According to r²SCAN and r²SCAN+rVV10, TeSe2 (space group P1) has a static permittivity of 21.
At the r2SCAN meta-GGA level, dhcp palladium (remark: metallic, and in good metals electrons carry most of the heat) shows an electronic thermal conductivity by Wiedemann Franz at 300 K of 38 W/(m K), a bulk over shear modulus of 3.26, a longitudinal sound speed of 4.69 km/s, a transverse sound speed of 2.19 km/s, a mean sound speed of 2.46 km/s, a Debye temperature of 297 K and a minimum lattice thermal conductivity of 0.83 W/(m K). Experiment gives Pd (Fm-3m) a Debye temperature of 275 K (from elastic constants, elastic constants extrapolated to 0 K). Experiment gives Pd (cubic, Fm-3m) a transverse speed of sound of 2.005 km/s (0 K). Experiment gives Pd (fcc, Fm-3m) a longitudinal speed of sound of 4540 m/s (293 K).